{"compound": "C2CaMgN4", "space_group": "R-3m, no. 166", "method": "DFT-PBEsol", "calculated band gap [eV]": 3.40}
{"compound": "ordered Zr0.5Ti0.5Te2", "space_group": "P2/m, no. 10", "method": "DFT-HSE06", "calculated band gap [eV]": 0.00}
{"compound": "CdSe", "space_group": "P3121, no. 152", "method": "DFT-r2SCAN", "remark": "doubtful: this method may have relaxed the cell to another structure than the given one", "calculated band gap [eV]": 0.61, "measured": "CdSe (P63mc): band gap 1.7 eV (bulk)"}
{"compound": "ordered CdTe0.75Se0.25", "space_group": "R3m, no. 160", "method": "GW (G₀W₀@r2SCAN)", "calculated band gap [eV]": 1.39}
{"compound": "Bi4O5F2", "space_group": "P-1", "method": "DFT-HSE06", "calculated band gap [eV]": 3.50}
{"compound": "Ba2SbTe5Zn", "space_group": "Cmc21, no. 36", "method": "DFT-HSE06", "calculated band gap [eV]": 0.00}
{"compound": "Ge3NiY(100) slab", "space_group": "Cmmm, no. 65", "system": "6.1 Å film", "method": "HISS", "calculated band gap [eV]": 0.00, "measured": "bulk Ge3NiY (Cmmm): band gap 0 eV (a metal, no gap)"}
{"compound": "O6RuScSr2", "space_group": "P4/mmm, no. 123", "system": "P4/mmm order with 67% unlike pairs", "method": "DFT-r2SCAN", "calculated band gap [eV]": 0.00}